Calculated properties

Within r2SCAN, tetragonal ZnPd2Sc (I4/mmm) is found to have a bulk modulus of 140 GPa.
Sr2CeO4 (Pbam) was studied in r2SCAN, where its bulk modulus equals 104 GPa.
orthorhombic yttrium indium oxide (YInO3) (Pnma) was studied in MACE-MPA-0 (machine-learned potential), where its bulk modulus equals 147 GPa.
cubic Sr4GeAs4 (P-43n) was studied in r2SCAN+rVV10, where its bulk modulus equals 48 GPa.
Nb2MoGe6 (C222) was studied in r2SCAN, where its bulk modulus equals 161 GPa.
orthorhombic GaPtTm (Pnma) was studied in r2SCAN, where its bulk modulus equals 130 GPa.
In experiments on ZnF2 (P42/mnm), the bulk modulus is 105.2 GPa (adiabatic). rutile zinc difluoride was studied in vdW-DF-cx, where its bulk modulus equals 106 GPa.
Within r2SCAN, hexagonal IrCoV (P6_3/mmc) is found to have a bulk modulus of 263 GPa.
Within MACE-MPA-0 (machine-learned potential), Sc4SnSbTe2 (P2/m) is found to have a bulk modulus of 60 GPa.
Within r2SCAN, rhombohedral GaSc3O6 (R-3) is found to have a bulk modulus of 190 GPa.
Within r2SCAN, orthorhombic Sn2HoLiTe4 (Cmmm) is found to have a bulk modulus of 39 GPa.
AlB2-type NbB2 (P6/mmm) was studied in r2SCAN, where its bulk modulus equals 297 GPa.
Within r2SCAN, tetragonal Ir4MgY2Si3 (P-4m2) is found to have a bulk modulus of 171 GPa.
Within r2SCAN+D4, orthorhombic Ge4Se9 (Pca2_1) is found to have a bulk modulus of 13 GPa.
Within r2SCAN+rVV10, tetragonal Bi4GaLa2 (P-4m2) is found to have a bulk modulus of 54 GPa.
Within r2SCAN+rVV10, monoclinic Ga2CaBa2As4 (C2/m) is found to have a bulk modulus of 46 GPa.
rhombohedral lithium orthotellurate (Li6TeO6) (R-3) was studied in r2SCAN, where its bulk modulus equals 53 GPa.
Within r2SCAN+rVV10, monoclinic PaBa2Tl3S6 (C2/m) is found to have a bulk modulus of 36 GPa.
triclinic MoRb2As2O9 (P-1) was studied in r2SCAN, where its bulk modulus equals 28 GPa.
Within r2SCAN, monoclinic BaCu2As2O8 (P2_1/c) is found to have a bulk modulus of 59 GPa.
Na2ZnGe2S6 (Cc) was studied in r2SCAN, where its bulk modulus equals 25 GPa.
Within LDA, In2Ga2S3Te (P3m1) is found to have a bulk modulus of 33 GPa.
hexagonal La3Ba2Si3O12F (P6_3/m) was studied in r2SCAN, where its bulk modulus equals 108 GPa.
Measurements on TbB4 (P4/mbm) find a bulk modulus of 176.1 GPa (powder, 295 K, diamond-cell XRD to 10 GPa). Within PBE+D3, TbB4 (P4/mbm) is found to have a bulk modulus of 188 GPa.
Within r2SCAN, orthorhombic SnGa2Rh (Cmcm) is found to have a bulk modulus of 113 GPa.
Experimentally, Hf (P63/mmc) has a bulk modulus of 109 GPa (hcp). hcp Hf (P63/mmc) was studied in r2SCAN, where its bulk modulus equals 111 GPa.
Within PET-OMat-S (machine-learned potential), La5As4Sb (I4/mmm) is found to have a bulk modulus of 61 GPa.
Within MACE-MPA-0 (machine-learned potential), monoclinic Ga4LuY3 (Cm) is found to have a bulk modulus of 59 GPa.
Within PBEsol, cubic CuCdLaCa (F-43m) is found to have a bulk modulus of 49 GPa.
Within PET-OMAD-S (machine-learned potential), trigonal Hg3STe2 (P3m1) (cell parameters taken from Cd3STe2) is found to have a bulk modulus of 48 GPa.
Within r2SCAN, monoclinic CeBa2Li2O5 (C2/m) is found to have a bulk modulus of 81 GPa.
A15 HgTi3 (Pm-3n) was studied in r2SCAN, where its bulk modulus equals 122 GPa.